Computed values

crystal, symmetry, case, theory, remark, result, experiment
Lu5Ir2, C2/c, -, r²SCAN, -, imaginary dielectric function ε_2 (interband only) at 0.5 eV 86; imaginary dielectric function ε_2 (interband only) at 0.75 eV 52; imaginary dielectric function ε_2 (interband only) at 1 eV 32; imaginary dielectric function ε_2 (interband only) at 1.25 eV 19; imaginary dielectric function ε_2 (interband only) at 1.5 eV 16; imaginary dielectric function ε_2 (interband only) at 2 eV 15, -
Ni(OH)2 (nickel hydroxide), "P-3m1, No. 164", "(10-10) surface plane, top layer OH, then Ni, from the bulk band edges", HSE06, -, surface ionization energy 4.8 eV, -
Eu2Cr2O7, "C2/m, No. 12", -, r2SCAN+U, -, average atomic basin volume of europium from Bader analysis 17.2 Å3; average atomic basin volume of chromium from Bader analysis 8.0 Å3; average atomic basin volume of oxygen from Bader analysis 16.6 Å3, -
In2MoO4(TeO3)2, "P2_1/c, No. 14", "tin dopant on an indium site, crystallographic site 4e at (0.18, 0.74, 0.13), synthesis conditions most favoring the defect", r2SCAN+rVV10 with HSE06 band edges, -, formation energy with the Fermi level at midgap 0.18 eV, -
ZrAuIn, "F-43m, No. 216", -, r²SCAN, -, "maximum squared thickness-shear coupling factor 0.5 %; maximum e_31,f 0.26 C m⁻²; highest figure of merit for piezoelectric energy harvesting 0.33 GPa", -
LiCrGe2O6, "C2/c, No. 15", -, r2SCAN+U, -, mean atomic volume 11 Å3/atom, "LiCrGe2O6 (P21/c): volume 10.79 Å³/atom (295 K, diffraction)"
Cu15AuZn4, "P4/mmm, No. 123", -, r²SCAN, -, 450 nm reflectance 55 %; 550 nm reflectance 72 %; 633 nm reflectance 85 %; 650 nm reflectance 88 %, -
GaAl7N8, "Cm, No. 8", conduction electrons, r2SCAN+SOC, -, peak τ-scaled power factor σS²/τ at 300 K 2.3 ×10¹⁰ W/(m K² s); peak τ-scaled power factor σS²/τ at 600 K 6.2 ×10¹⁰ W/(m K² s); peak τ-scaled power factor σS²/τ at 900 K 11 ×10¹⁰ W/(m K² s), -
Fe4CoRh3, "Im-3m, No. 229", "double counting: fixed, bands: r2scan, kelvin: 600", "r2SCAN+DMFT at 600 K with a fixed double counting, paramagnetic", -, DMFT-calculated electronic gap of the paramagnet 0.0 eV; maximum persistent local magnetic moment along one axis in the paramagnetic state (DMFT) 2.70 Bohr magnetons; largest DMFT instantaneous on-site magnetic moment (z component) 2.89 Bohr magnetons, -
MgSc2S3, "P-3m1, No. 164", -, PBEsol, -, logarithmic average phonon frequency ω_log 20.1 meV; clean-limit London penetration depth 73 nm; ξ_0 (clean limit) 424 nm; superconducting gap anisotropy on the Fermi surface 89 %; electron–phonon coupling constant times mean square phonon energy 255 meV², -
Sn2H2Cl4, "P2_1/c, No. 14", P = 0.5 GPa, HSE06, doubtful, average electron effective mass 1.34 m0, -
MgCd3O4, "Pmmm, No. 47", "chlorine dopant on an oxygen site, Wyckoff position 2s (0.5, 0, 0.22)", r2SCAN with HSE06 band edges, further charges may be stable, charge-state transition level (0/+1) under the CBM 0.00 eV, -
Ca5Cu, "P4/mmm, No. 123", -, r²SCAN, -, cohesion energy 2.37 eV per atom; calculated density 2.06 g/cm^3, -
CaMgAu4Sn2, "R-3m, No. 166", -, r²SCAN, -, occupation n_5d per Au atom 9.7; mean energy of the filled gold 5d states measured from the Fermi level -4.92 eV; occupation n_5s per Sn atom 1.7; mean energy of the filled tin 5s states measured from the Fermi level -7.45 eV; occupation n_5p per Sn atom 3.2; mean energy of the filled tin 5p states measured from the Fermi level -3.39 eV, -
Ag3CuS2, I41/a, -, r²SCAN, -, average electron effective mass 0.50 m0, -
BaLaCuTe2S, "Cmcm, No. 63", -, r2SCAN+rVV10, -, computed direct band gap with SOC 1.30 eV, -
Cd0.5625Mg0.4375S/In0.125Ga0.875As0.75Sb0.25 heterojunction grown on InP(110), -, -, HSE06+SOC, this method failed a lab check: barrier for electrons, barrier height for electrons going from Cd0.5625Mg0.4375S to In0.125Ga0.875As0.75Sb0.25 -0.196 eV, -
SrNi2As2, "I4/mmm, No. 139", -, vdW-DF3-opt1, -, mean atomic volume 17 Å3/atom, -
BiInO4, "Cmmm, No. 65", -, HSE06, -, computed E_g^dir 0.73 eV; computed electronic band gap E_g with SOC included 0.78 eV; computed direct band gap with SOC 0.78 eV, -
SrCr2PaO8, "I-4m2, No. 119", -, r2SCAN+U, -, in-plane (ab) electron effective mass 31 m0; c-axis electron effective mass 0.98 m0, -
(010) NaGe3P3 surface, "Pmc2_1, No. 26", "top layer NaP, then Ge, from the bulk band edges", HSE06, -, CBM depth below vacuum 3.1 eV, -
Rb2Cu(H2P2O7)2·2H2O, "P-1, No. 2", -, r2SCAN and HSE06, -, maximum polar-mode LO frequency ω_LO 3620 cm-1, -
PrPt2B2C, "I4/mmm, No. 139", -, r²SCAN, -, occupation n_2p per C atom 3.4; mean energy of the filled carbon 2p states measured from the Fermi level -4.62 eV, -
Ti2Ni12P7, "P-6, No. 174", -, r²SCAN, -, mean atomic volume 11 Å3/atom, -
Ag4CdSi2S7, Cc, "In on Cd's site, in the growth that favours it most", r2SCAN with HSE06 band edges, -, formation energy at the VBM for charge state +1 -0.61 eV; formation energy at the VBM for charge state -1 2.82 eV, -
Cs3SiF7, "P4/mbm, No. 127", -, r²SCAN, -, Fröhlich α (electrons) 5.14; E_b (electron polaron) 153 meV; polaron-renormalized electron effective mass 1.9 m0; averaged LO-phonon energy E_LO 28 meV, -
bixbyite lanthanum oxide, -, "fluorine dopant on an oxygen site, in the growth limit that most favours this defect", r2SCAN with HSE06 band edges, further charges may be stable, formation energy at the VBM for charge state +1 -3.91 eV, -
C8H12F6N3P, "P-1, No. 2", -, HSE06, -, computed bandgap 6.1 eV, -
Na2CaPuF8, "I-4m2, No. 119", -, r²SCAN, -, mean atomic volume 13 Å3/atom, -
CoCu5, "C2/m, No. 12", -, EAM (force field), -, bulk modulus B 132 GPa, -
PdZrF6, Fm-3m, -, r²SCAN, -, V_zz(Pd) 0.00 ×10²¹ V/m²; V_zz(Zr) -0.058 ×10²¹ V/m²; quadrupole asymmetry parameter for zirconium 0.00; magnitude of e²qQ/h at the Zr site 0.246 MHz; highest ν_NQR(Zr) 0.074 MHz; V_zz(F) 9.05 ×10²¹ V/m², -
YP7, "P2_1/c, No. 14", -, r2SCAN+SOC, "The undoped crystal's own electrons and holes change the coefficient by 10 μV/K or more up to 10¹⁸ per cm³ at 600 K and up to 10¹⁹ at 900 K, and the second set's often at heavier doping and lower temperature too. Those values, of which some even have their sign reversed, hang on the gap, and on giving electrons and holes the same relaxation time. r2SCAN usually makes a gap too narrow. HSE06 gives these bands a gap of 1.14 eV", "σ/τ (undoped, 600 K) 0.0073 ×10¹⁸ per Ω m s; σ/τ (undoped, 900 K) 0.14 ×10¹⁸ per Ω m s", -